{"formula": "Ba3O9UY2", "sg": "P63/mmc, no. 194", "case": "compare: mixture", "xc": "LDA against the same mixture", "energy above the competing phase assemblage in the local-density approximation [meV/atom]": 69}
{"formula": "Al2MgTe4", "sg": "I-42m, no. 121", "xc": "r2SCAN", "clamped-ion permittivity ε_∞ computed with the r2SCAN functional": 6.39}
{"formula": "Be3Mg2Si3Y", "sg": "P-6m2, no. 187", "xc": "r2SCAN", "mean atomic volume [A^3/atom]": 16}
{"formula": "CNNbTa", "sg": "P3m1, no. 156", "xc": "PBEsol", "orientation-averaged ρλ product [10⁻¹⁶ Ω m²]": 9.754, "ρλ figure of merit for basal-plane transport [10⁻¹⁶ Ω m²]": 8.519, "ρ_0λ along c [10⁻¹⁶ Ω m²]": 13.74, "Poisson's ratio ν_H in the Hill approximation": 0.230, "polycrystalline longitudinal sound velocity [km s⁻¹]": 7.306, "transverse wave speed c_T in a polycrystalline solid [km s⁻¹]": 4.326}
{"formula": "AlLa2LuO6", "sg": "C2/m, no. 12", "xc": "optB88-vdW", "effective mass of electrons [mₑ]": 0.84}
{"formula": "LiCrVO4", "sg": "P2/m", "xc": "r2SCAN+U", "E_f [eV per atom]": -2.3}
{"formula": "OPb", "case": "two-dimensional crystal, biaxial in-plane strain ε = +1%", "xc": "PET-OMat-S (machine-learned potential)", "E_strain [meV/atom]": 0.895, "mean in-plane 2D stress (positive = tensile) [N/m]": 0.397}
{"formula": "La2Mg17", "sg": "R-3m, no. 166", "xc": "r2SCAN", "calculated density [g/cm3]": 2.44, "signed distance to the hull of all other phases (positive above) [meV/atom]": -7, "E_coh [eV per atom]": 2.04, "D(E_F) [per eV per atom]": 0.41}
{"formula": "CY2", "sg": "R-3m, no. 166", "xc": "PBEsol", "room-temperature resistivity [μΩ cm]": 50, "experiment": "resistivity = 217 μΩ cm (polycrystal, 300 K)"}
{"formula": "HfOsSi", "sg": "Ama2, no. 40", "xc": "r2SCAN", "magnetic moment per atom [μ_B/atom]": 0.0}
{"formula": "Ag2TaTi", "sg": "P-6m2, no. 187", "xc": "PET-OMAD-S (machine-learned potential)", "lowest optical phonon frequency at Γ (imaginary shown as negative) [cm-1]": 57.48}
{"formula": "AlH6LiNa2", "sg": "P21/c, no. 14", "xc": "PBEsol", "magnetic moment per atom [μ_B/atom]": 0.0}
{"formula": "HY", "sg": "P42/mmc, no. 131", "xc": "r2SCAN+rVV10", "calculated density [g/cm3]": 4.35, "signed distance to the hull of all other phases (positive above) [meV/atom]": 30, "E_coh [eV per atom]": 3.93, "D(E_F) [per eV per atom]": 0.61}
{"formula": "Co3Ir2Mn3Zr2", "sg": "R3m, no. 160", "xc": "r2SCAN", "magnetic moment per atom [μ_B/atom]": 1.5}
{"formula": "2H-CSi", "sg": "P63mc, no. 186", "case": "biaxially strained by -0.75% in the (10-10) plane", "xc": "PBEsol", "mean atomic volume [A^3/atom]": 10, "experiment": "unstrained CSi (P63mc): volume = 10.34 Å³/atom (diffraction)"}
{"formula": "InSc2W7", "sg": "P4/nmm, no. 129", "xc": "PBE", "calculated bandgap energy [eV]": 0.0}
{"formula": "CoFe2Si", "sg": "R-3m, no. 166", "xc": "r2SCAN", "site magnetic moment (max.) [μ_B]": 2.90, "magnetization [T]": 1.50, "magnitude of the spin polarization at the Fermi level [%]": 39, "energy gain of the FM state over the most stable alternative spin configuration [meV per magnetic atom]": 131.1, "experiment": "CoFe2Si (F-43m): saturation moment per atom = 1.3 μB (polycrystal, 1.8 K, SQUID magnetometry)"}
{"formula": "In2Si2O7", "sg": "C2/m", "xc": "PBEsol", "average bond length from In to its 6 closest atoms [Å]": 2.175}
{"formula": "Cl2IRb", "sg": "R-3m, no. 166", "xc": "PET-OMat-S (machine-learned potential)", "lowest optical phonon frequency at Γ (imaginary shown as negative) [cm-1]": 27.99}
{"formula": "GeOsTa", "sg": "F-43m, no. 216", "xc": "r2SCAN", "calculated density [g/cm3]": 13.63, "E_coh [eV per atom]": 6.81, "D(E_F) [per eV per atom]": 1.25}
{"formula": "Al12O21Sr8Te2", "sg": "Cm, no. 8", "xc": "an independent-particle absorption spectrum (r2SCAN, shifted to HSE06's gap)", "birefringence at 589 nm": 0.166, "refractive index at 589 nm": 1.98, "calculated optical absorption edge minus bandgap [eV]": 0.18}
{"formula": "Hf6OsTe2", "sg": "P-62m", "xc": "r2SCAN", "calculated density [g/cm3]": 13.34, "signed distance to the hull of all other phases (positive above) [meV/atom]": 64, "E_coh [eV per atom]": 6.14, "D(E_F) [per eV per atom]": 0.50}
{"formula": "Zn2SSe", "sg": "P3m1", "case": "-1.5% biaxial strain in the (0001) plane", "xc": "PBE+D3(BJ)", "E_strain [meV/atom]": 4.708, "mean in-plane stress (negative in compression) [GPa]": -2.187}
{"formula": "NbO", "sg": "Pm-3m, no. 221", "case": "at a pressure of 6 GPa", "xc": "PBEsol", "mean atomic volume [A^3/atom]": 12, "experiment": "NbO (Pm-3m) at ambient pressure: volume = 12.44 Å³/atom (diffraction)"}